Computed values

ordered PbHf0.5Zr0.5O3 (Imm2) / HSE06@PBE / calculated band gap 3.68 eV
alpha-argentic fluoride / r2SCAN+D3(BJ) / density of states within about 0.4 eV of the Fermi level 0.502 states/eV per atom
Sr2Au3Ga8 (I4/mmm) / r2SCAN+rVV10, from the Fermi surface / mean plasma frequency 5.36 eV
GaAl2N3 (Cmc21), (100) surface, 14.1 Å film / GGA-PBE / surface electron affinity 3.03 eV
plumbous fluoride (PbF2) (I-42m) / HSE / calculated band gap 5.24 eV; vs observed: PbF2 (phase not stated): band gap = 5.8 eV (300 K)
CoCuAs2P2 (P1), 4 + 4 superlattice / GGA-PBE / density of states within about 0.4 eV of the Fermi level 0.289 states/eV per atom
delafossite LaCuO2 (R-3m), at 8 GPa / GGA-PBEsol / volume 16.6 Å³ per atom; vs observed: LaCuO2 (R-3m) at ambient pressure: volume = 18.10 Å³/atom (diffraction)
NaMnBi (P4/nmm), transition: Néel / r2SCAN+rVV10 fit to orders, mean field / mean-field Néel temperature by the fit to orders 969 K
Li2EuTa2O7 (I4/mmm) / r²SCAN / magnetic moment 0.00 μB per atom
NaInSe2 (R-3m) / r2SCAN+rVV10 / density 5.19 g/cm³ / energy above competing phases -63 meV/atom / cohesive energy 3.31 eV/atom
CsH4IF4 (I-42m) / GGA-PBE / magnetic moment 0.00 μB per atom
Mg5Zn2O7 (C2/m), (100) surface, 9.4 Å film / GGA-PBEsol / calculated smallest direct gap 2.777 eV
Pb3STe2 (I4/mmm), +2.4% uniaxial strain along [001] / GGA-PBEsol (remark: doubtful: the gap is so narrow that the bands may be crossed or inverted) / calculated band gap 0.11 eV
Eu2VI6 (R-3) / GGA-PBE / density 4.49 g/cm³ / energy above competing phases 26 meV/atom / cohesive energy 3.14 eV/atom
GaAl2P3 (I-4m2) / PW91 / calculated smallest direct gap 1.887 eV
Ta4VSb4 (I4/m) / r²SCAN / bulk modulus 94 GPa
La2CdS4 (I-42d) / r2SCAN+rVV10 / magnetic moment 0.00 μB per atom
Ti5CN4 (C2/m), -1% biaxial strain in the (001) plane / GFN1-xTB (tight binding) / energy relative to the unstrained cell 2.164 meV/atom / mean in-plane stress, positive in tension -4.206 GPa
SmMnCoSiC (Amm2) / r²SCAN (remark: 4f moments left out) / magnetic moment 0.00 μB per atom
CuAu-ordered Ga0.5In0.5Sb / GGA-PBEsol / elastic constant C44 30.13 GPa / Poisson's ratio (Hill average) 0.286 / Vickers hardness (empirical estimate) 3.510 GPa / longitudinal speed of sound in a polycrystal 3.711 km/s / transverse speed of sound in a polycrystal 2.032 km/s / elastic Debye temperature 213.4 K
ThCu2P2 (P-3m1) / HSE / calculated least direct gap 0.98 eV
AlB2-type TiB2 (P6/mmm) / r²SCAN / magnetic moment 0.00 μB per atom
KYZnTe3 (Cmcm) / r2SCAN+rVV10 / volume 32.4 Å³ per atom
LaTm3S6 (P21/m) / r²SCAN (remark: 4f levels left out) / calculated band gap 1.35 eV